DFT results

- K2Ca2AsP (space group P4mm): LDA atomic volume 30.4 Å³/atom
- CuAg3S2 (space group No. 141): r2SCAN atomic volume 18.3 Å³/atom; vs measured: volume = 18.41 Å³/atom (diffraction)
- B1 CsCl, -1% uniaxial strain along [110]: PBEsol min. optical phonon freq. at Γ (imag. as negative) 96.98 1/cm, average high-frequency dielectric constant 2.509; vs measured: unstrained CsCl (Pm-3m): electronic permittivity = 2.6
- Ga2LiBrCl6 (space group No. 5): r2SCAN+rVV10 bulk modulus B_0 9 GPa